Crystal	Space group	Case	Functional	Remark	Result	experiment
yttrium indium oxide (YInO3)	R-3c, No. 167	electron transport	r2SCAN + SOC	-	highest power factor normalised by the relaxation time at 300 K 2.8 ×10¹⁰ W/(m K² s); highest power factor normalised by the relaxation time at 600 K 7.8 ×10¹⁰ W/(m K² s); highest power factor normalised by the relaxation time at 900 K 14 ×10¹⁰ W/(m K² s)	-
Sr2Pt4Ge3Bi	P-4m2	-	r2SCAN	-	average net Bader charge per Sr atom 1.45 e; average net Bader charge per Pt atom -1.02 e; average net Bader charge per Ge atom 0.29 e; average net Bader charge per Bi atom 0.35 e	-
Ba4N2HCl	R-3m	-	PET-MAD-S 1.6 (machine-learned potential)	-	min. optical phonon freq. at Γ (imag. as negative) 31.14 cm⁻¹	-
ZrIrCuAl	F-43m, No. 216	-	r2SCAN	-	DOS at the Fermi level (SOC included) 0.69 per eV per atom; SOC-corrected cohesive energy 5.55 eV atom⁻¹	-
YScPtGa	Amm2, No. 38	-	r2SCAN	-	calculated electronic band gap 0.00 eV	-
calcium thiogallate (CaGa2S4)	Fddd, No. 70	(010) face, S termination above Ga, from the bulk band edges	HSE06	-	surface ionization potential (IP) 7.22 eV	-
Ba4CoCuO6	C2/m, No. 12	-	PBEsol	-	min. optical phonon freq. at Γ (imag. as negative) 58.85 cm⁻¹	-
InGa7N8	Cm, No. 8	-	r2SCAN	-	atomic volume 11.9 Å³/atom	-
Ti4ZnCd	Pmmn, No. 59	-	MACE-MPA-0 (machine-learned potential)	without LO-TO splitting	maximum zone-center phonon frequency (no LO-TO splitting) 266 cm⁻¹	-
Ba2TlSbO6	I4/m, No. 87	pressurized to 12 GPa	r2SCAN	-	atomic volume 13.8 Å³/atom	-
Hf2RhPt3	P4mm	-	r2SCAN	-	atomic volume 16.9 Å³/atom	-
strontium magnesium fluoride (SrMgF4)	C2/c, No. 15	-	r2SCAN	-	rigidity modulus 36 GPa; tensile modulus 93 GPa	-
Pt5TlAs	P4/mmm, No. 123	-	r2SCAN	-	spectral extent of optical hyperbolicity 0.00 eV; interband ε2 averaged over 800–2500 nm 39	-
BaNiSn3	I4mm	(001) surface, ending in Ba over Sn	r2SCAN	-	electron work function 2.08 eV	-
C13H15N3S	Cc, No. 9	-	r2SCAN+rVV10	-	average electron effective mass 5.50 m_e	-
ScTiPd4	Cmcm	-	r2SCAN	-	EFG Vzz (Sc) 1.80 ×10²¹ V/m²; quadrupole asymmetry parameter for scandium 0.54; Sc NQCC (absolute value) 9.57 MHz; position of the highest-frequency peak in the scandium NQR spectrum 1.99 MHz; EFG Vzz (Ti) -2.33 ×10²¹ V/m²; quadrupole asymmetry parameter for titanium 0.57	-
Fe2ZnSi	P4/mmm, No. 123	-	r2SCAN	-	net magnetic moment μ 0.99 μB/atom	-
ScPd2Cu	Fm-3m, No. 225	-	r2SCAN	-	bare conduction-electron plasma energy Ep 5.82 eV; energy of the lowest plasmon mode 9.34 eV; solar absorptance at zero transmittance 40 %; fraction of daylight transmitted by a 10-nm-thick film 31 %; interband ε2 averaged over 800–2500 nm 18	-
AgCuIrO4	Imma	-	r2SCAN	-	avg. spin mag. moment per Cu (own + induced) 0.49 μB; avg. spin mag. moment per Ir (own + induced) 1.42 μB	-
Mg2ZnO3	Cmc21	-	r2SCAN	-	high-frequency edge of the phonon DOS 692 cm⁻¹; frequency of the uppermost LO branch as q → 0 692 cm⁻¹; average phonon wavenumber 377 cm⁻¹; first-moment Debye temperature 723 K; largest gap in the phonon spectrum 9 cm⁻¹; vibrational zero-point energy 70.1 meV/atom	-
P-4m2 HgCdTe2(100) [zincblende (110)] on R-3m Ba3As2O8(01-12)	-	-	r2SCAN+rVV10 with HSE06 band edges	-	valence band lineup (HgCdTe2 measured from Ba3As2O8) 2.76 eV; conduction band lineup (HgCdTe2 measured from Ba3As2O8) -3.07 eV	-
SrFe2SiO5	P-1	-	r2SCAN+U	-	ρ_calc 4.53 g/cc; formation energy ΔEcp relative to the most competing phases 72 meV/atom	-
C10H11NTe	P-1	-	r2SCAN+D3(BJ)	-	directional harmonic mean hole mass ⟨1/mh*⟩⁻¹ 3.209 m_e	-
SrSi7P10	P1, No. 1	interstitial P, growth conditions giving the lowest defect formation energy	r2SCAN with HSE06 band edges	further charges may be stable	defect formation energy at the valence band maximum (q = +3) -1.16 eV; defect formation energy at the valence band maximum (q = +2) 0.01 eV; defect formation energy at the valence band maximum (q = +1) 0.30 eV; defect formation energy at the valence band maximum (q = 0) 1.64 eV; defect formation energy at the valence band maximum (q = -1) 3.63 eV	-
Ba2SrCaS4	P2/m, No. 10	T = 600 K	r2SCAN+rVV10	-	upper cut-off frequency enclosing 50% of the integrated spectral thermal conductivity κ(ω) 40 cm⁻¹; upper cut-off frequency enclosing 90% of the integrated spectral thermal conductivity κ(ω) 104 cm⁻¹	-
SrZn(OH)4·H2O	P-1	-	r2SCAN	-	ε(0) 6.2	-
Zr2S	P-3m1, No. 164	-	HSE06	-	formation energy from the elements -1.25 eV atom⁻¹	-
MnGa2AsO8	Cmmm	-	r2SCAN+U	-	spectral extent of optical hyperbolicity 0.00 eV; interband ε2 averaged over 800–2500 nm 2.3	-
Sc5Zn2Sb	I4/mcm, No. 140	-	r2SCAN	-	imaginary part of the interband dielectric function at 0.5 eV 64; imaginary part of the interband dielectric function at 0.75 eV 47; imaginary part of the interband dielectric function at 1 eV 45; imaginary part of the interband dielectric function at 1.25 eV 27; imaginary part of the interband dielectric function at 1.5 eV 19; imaginary part of the interband dielectric function at 2 eV 11	-
Ca2CuO2I	R-3m, No. 166	-	r2SCAN + SOC	-	SOC-induced valence-band spin splitting 0.00 meV; linear-in-k valence-band spin-splitting parameter 0.00 eV Å; conduction-band spin splitting 0.00 meV; spin-splitting coefficient α for conduction electrons 0.00 eV Å	-
BiIrMo3O12	R-3	-	r2SCAN	-	rigidity modulus 14 GPa; tensile modulus 34 GPa	-
Na2MnGe2Se6	I4/mcm, No. 140	-	HSE06	-	calculated electronic band gap 2.34 eV	optical gap 1.93 eV (an indirect gap, at an unstated temperature, by UV-vis-NIR spectroscopy)